Computed values

At the r2SCAN level, the Er3CoSi3 (010) surface [#12] (terminated by Er3CoSi3 over Er3CoSi3) shows a surface energy per unit area of 1.8 J m-2. At the r2SCAN level, VRhAl5 [#123] shows a ⟨V_Bader⟩(V) of 13.6 Å3, a ⟨V_Bader⟩(Rh) of 34.0 Å3 and a ⟨V_Bader⟩(Al) of 12.4 Å3. At the HSE06 level, Ru3Sn2S2 [#166] shows a largest absolute integrated magnetization in any Ru atomic sphere of 0.53 Bohr magnetons. At the the Bethe-Salpeter equation for an X-ray absorption spectrum (on r²SCAN's bands) level, Sn(PO4)F [#62] (remark: at one of O's 3 sites) shows a BSE absorption cross-section at the first O K-edge peak of 0.81 Mb. According to r2SCAN, CaPtCuAl5 [#44] has a resistivity × MFP, worst axis of 19.4 ×10⁻¹⁶ Ω m². At the r2SCAN level, GdPdHg [#189] shows a plasma frequency ωp of 3.58 eV, an rms electron group velocity at EF of 4.14 ×10⁵ m/s, a bulk resistivity × electron mean free path of 17.2 ×10⁻¹⁶ Ω m², a smallest intraband plasma frequency of 3.36 eV, a ħω_p (max) of 3.98 eV and a product of bulk resistivity and mean free path (ρ0λ) along the optimal axis of 14.1 ×10⁻¹⁶ Ω m². At the r2SCAN level, BaMg2 [#194] shows a volume per atom of 34 Å³ per atom. In experiments on it, the volume is 34.16 Å³/atom (diffraction). At the r²SCAN+U level, CdGaCrO4 [Imma] shows a Cr 3d electron count per atom (filled states) of 4.1, an occupied Cr 3d band centre relative to the VBM of -1.84 eV, an O 2p electron count per atom (filled states) of 5.1 and an occupied O 2p band centre relative to the VBM of -3.10 eV.